First-principles data

orthorhombic CaPbTi2O6 (space group #38) | DFT-r2SCAN | shear modulus G 51 GPa | elastic modulus (E) 130 GPa
MnCoNiGe (space group F-43m) | DFT-r2SCAN | shear modulus G 84.4 GPa | elastic modulus (E) 218 GPa | Poisson's ratio ν 0.29 | crystallographic density Dx 8.43 g/cc | bulk modulus (K) 176 GPa | Ranganathan–Ostoja-Starzewski anisotropy index 0.92
orthorhombic ordered Zr0.5Ti0.5O2 (space group #18) | DFT-r2SCAN | shear modulus G 82 GPa | elastic modulus (E) 217 GPa [measured: Zr0.5Ti0.5O2 (alloy, Pbcn): Young's modulus 161 GPa (impulse excitation on ceramics of several porosities)]
GaNbF6 (space group R-3) | DFT-r2SCAN | shear modulus G 3.4 GPa | elastic modulus (E) 9.1 GPa | Poisson's ratio ν 0.33 | crystallographic density Dx 3.27 g/cc | bulk modulus (K) 8.2 GPa | Ranganathan–Ostoja-Starzewski anisotropy index 9.2
orthorhombic Cs3InBi2 (space group #72) | r2SCAN+rVV10 | shear modulus G 5.9 GPa | elastic modulus (E) 15.1 GPa | Poisson's ratio ν 0.28 | crystallographic density Dx 5.35 g/cc | bulk modulus (K) 10.9 GPa | Ranganathan–Ostoja-Starzewski anisotropy index 0.78
SrTi8NbGa26AlO5 (space group I4mm) | DFT-r2SCAN | shear modulus G 84 GPa | elastic modulus (E) 206 GPa
monoclinic Ba2PdIn2 (space group #12) | DFT-r2SCAN | shear modulus G 11.2 GPa | elastic modulus (E) 30.0 GPa | Poisson's ratio ν 0.34 | crystallographic density Dx 6.10 g/cc | bulk modulus (K) 30.3 GPa | Ranganathan–Ostoja-Starzewski anisotropy index 1.1
tetragonal CrRu4Ga3 (space group #139) | DFT-PBEsol | shear modulus G 96 GPa | elastic modulus (E) 255 GPa
orthorhombic Hf3C2N (space group #71) | DFT-r2SCAN | shear modulus G 207 GPa | elastic modulus (E) 490 GPa | Poisson's ratio ν 0.18 | crystallographic density Dx 13 g/cc | bulk modulus (K) 259 GPa | Ranganathan–Ostoja-Starzewski anisotropy index 0.01
Sc2SbTe (space group P63/mmc) | r2SCAN+rVV10 | shear modulus G 43 GPa | elastic modulus (E) 107 GPa
La8Pb5Sb (space group I-4) | r2SCAN+rVV10 | shear modulus G 27 GPa | elastic modulus (E) 69 GPa
LaMgZn2Ge2 (space group P-3m1) | DFT-r2SCAN | shear modulus G 28.8 GPa | elastic modulus (E) 76.4 GPa | Poisson's ratio ν 0.33 | crystallographic density Dx 6.12 g/cc | bulk modulus (K) 73.2 GPa | Ranganathan–Ostoja-Starzewski anisotropy index 3.1